Simulation summary

C49-Si₂Ti
functional: r2SCAN+DMFT at 600 K with a fixed double counting, paramagnetic
band gap of the paramagnetic state from DMFT: 0.0 eV
correlation-induced mass enhancement calculated with DMFT: 1.10
γ per formula unit (DMFT): 1.7 mJ/(mol K²)
largest instantaneous local magnetic moment along one axis from DMFT: 1.62 Bohr magnetons
maximum persistent local moment μ_loc (one Cartesian component, paramagnetic DMFT): 0.10 Bohr magnetons
experiment: band gap 0 eV (C49, metallic, no gap); Si2Ti (Fddd): Sommerfeld coefficient 3.36 mJ/(mol K²) (from 1.6 to 22 K, from the heat capacity, on a single crystal)

211 MAX phase AlCTi₂
functional: r2SCAN+DMFT at 600 K with a fixed double counting, paramagnetic
band gap of the paramagnetic state from DMFT: 0.0 eV
correlation-induced mass enhancement calculated with DMFT: 1.11
γ per formula unit (DMFT): 3.1 mJ/(mol K²)
largest instantaneous local magnetic moment along one axis from DMFT: 1.54 Bohr magnetons
maximum persistent local moment μ_loc (one Cartesian component, paramagnetic DMFT): 0.07 Bohr magnetons
experiment: band gap 0 eV (MAX phase, a metal, no gap), Sommerfeld coefficient 4.6 mJ/(mol K²) (MAX phase, low-temperature heat capacity)